{"compound": "K2AuBr7", "space_group": "I4/mmm", "method": "r2SCAN+rVV10", "hole mass (in the ab plane) [m_e]": 2.3, "hole mass (along c) [m_e]": 0.15}
{"compound": "Ba4AlInSn2As2", "space_group": "Pm", "method": "PET-OMAD-S (machine-learned potential)", "volume [Å³ per atom]": 35.5}
{"compound": "AuIn2", "space_group": "Fm-3m", "method": "r2SCAN", "density [g/cm³]": 9.99, "energy above competing phases [meV/atom]": -60, "cohesive energy [eV/atom]": 3.05, "states at Fermi level [per eV per atom]": 0.33, "measured": "density 10.3 g/cm³"}
{"compound": "RbCa(CO3)F", "space_group": "P-62m", "method": "r2SCAN + spin-orbit coupling", "r2SCAN gap with the coupling [eV]": 5.01}
{"compound": "Ti2Hg", "space_group": "I4/mmm", "method": "PBEsol", "remark": "without LO-TO splitting", "top optical phonon [cm⁻¹]": 266}
{"compound": "AgCuAl2S4", "space_group": "I-42m", "method": "PBE0-1/3", "calculated widest gap near the Fermi level [eV]": 4.033, "calculated gap between filled and empty levels [eV]": 4.033}
{"compound": "MnCoP", "space_group": "P-62m", "method": "r2SCAN", "elastic constant C13 [GPa]": 98.90, "elastic constant C33 [GPa]": 282.2, "elastic constant C44 [GPa]": 115.3, "largest spin moment on one atom [μB]": 3.245, "Poisson's ratio (Hill average)": 0.234, "longitudinal speed of sound in a polycrystal [km/s]": 6.699}
{"compound": "lawrencite (ferrous chloride)", "space_group": "R-3m", "method": "PET-OMATPES (a learned potential that was trained on r2SCAN), at its own relaxed structure and not DFT's", "energy of formation [eV per atom]": -1.08, "measured": "formation enthalpy -341.8 kJ/mol (298 K, review of thermochemical data)"}